r²SCAN gives Bi2 Ga1 Hf6 [#189] an E above hull of 0.0 meV per atom, an atomization energy per atom of 5.40 eV/atom, a density of states at the Fermi energy of 0.29 per eV per atom, a band value of the electronic specific heat coefficient of 6.12 mJ/(mol K²), a ρ_calc of 13.1 g/cc and a formation energy per atom including spin-orbit coupling of -0.316 eV/atom. r²SCAN predicts that Au3 Zn1 [#139] has an E above hull of 15 meV per atom, an atomization energy per atom of 3.07 eV/atom, a density of states at the Fermi energy of 0.22 per eV per atom, a band value of the electronic specific heat coefficient of 2.04 mJ/(mol K²), a ρ_calc of 16.37 g/cc and a formation energy per atom including spin-orbit coupling of -0.143 eV/atom. GGA-PBEsol predicts that NbB (niobium monoboride) [#62] has a lowest optical phonon frequency at Γ (imaginary shown as negative) of 210.0 cm^-1, a linear CTE α_avg (300 K) of 4.766 ppm/°C, a mode-averaged Grüneisen parameter at T = 300 K of 1.472, a constant-pressure heat capacity at 300 K of 36.84 J/(mol K) and an entropy at 298.15 K of 30.98 J/(mol K). When NbB (Cmcm) is measured, the standard entropy is 8.91 cal/(mol K) (298 K). When NbB (δ, CrB type, Cmcm) is measured, the linear thermal expansion coefficient is 12.9 10⁻⁶/K. r2SCAN+rVV10 predicts that S6 Ti1 Zr2 [#12] has a Cv (T = 50 K) of 42.3 J/(mol K), a Cv (T = 100 K) of 107.1 J/(mol K), a Cv (T = 200 K) of 178.2 J/(mol K), a Cv (T = 298 K) of 201.6 J/(mol K), a Cv (T = 600 K) of 218.7 J/(mol K) and a Cv (T = 1000 K) of 222.3 J/(mol K). PET-MAD, anharmonic (SCPH), at 300 K, on a structure that the potential relaxed and DFT didn't predicts that SrO2 (strontium dioxide) [#139] (temperature: 300) has a SCPH atomic volume at 300 K using a machine learning interatomic potential of 14.28 Å^3/atom and a lattice vibrational entropy at T = 300 K (SCPH, ML force field) of 78.3 J/(mol K). Experiment gives it a volume of 13.76 Å³/atom (diffraction) and a standard entropy of 13 cal/(mol K) (single crystal, 298 K). PBEsol+DMFT predicts that ordered Ti2Al0.5Ga0.5O [#164] (2 + 2 superlattice) has a γ_el of 7.764 mJ/(mol K²). r²SCAN predicts that antiperovskite Ti3InC [#221] has a Cv (T = 50 K) of 19.0 J/(mol K), a Cv (T = 100 K) of 55.0 J/(mol K), a Cv (T = 200 K) of 89.5 J/(mol K), a Cv (T = 298 K) of 104.5 J/(mol K), a Cv (T = 600 K) of 118.5 J/(mol K) and a Cv (T = 1000 K) of 122.5 J/(mol K). r²SCAN predicts that Ir1 Pt14 Rh1 [#38] has an E above hull of 53 meV per atom, an atomization energy per atom of 5.71 eV/atom, a density of states at the Fermi energy of 1.58 per eV per atom, a band value of the electronic specific heat coefficient of 59.5 mJ/(mol K²), a ρ_calc of 20.66 g/cc and a cohesion energy calculated with SO coupling of 5.18 eV/atom.